WC predicts that monoclinic Ca1 Hf1 Na2 Te4 (P2/m, monoclinic) (P = 4 GPa) (remark: doubtful: the gap is so narrow that the bands may be crossed or inverted) has a computed bandgap of 0.03 eV.
DFT-HSE06 predicts that tetragonal Ca1 In2 Te4 (I-4, tetragonal) has a computed bandgap of 2.24 eV.
DFT-r2SCAN predicts that VWMo3 (Cmcm) has a computed bandgap of 0.00 eV.
DFT-PBEsol predicts that trigonal As2 Au2 Ca1 La1 (P-3m1, trigonal) has a computed bandgap of 0.00 eV.
DFT-HSE06 predicts that monoclinic C10H16N2S2 (C2/c, monoclinic) has a computed bandgap of 4.05 eV.
HISS+SOC predicts that the (010) surface of orthorhombic Be1 Ge1 N2 (Pna21, orthorhombic) (film thickness 14.8 Å) has a computed bandgap of 4.65 eV. Measurements on bulk Be1 Ge1 N2 (Pmc21) find a band gap of 4.9 eV (powder, diffuse reflectance).
rVV10 gives tetragonal C12H36Br2P4Tc (I-42m, tetragonal) (P = 1 GPa) a computed bandgap of 0.00 eV.
r2SCAN+D3(BJ) gives cubic K1 Na1 Sn1 Sr1 (F-43m, cubic) (in the KNaCaSn lattice) a computed bandgap of 1.30 eV.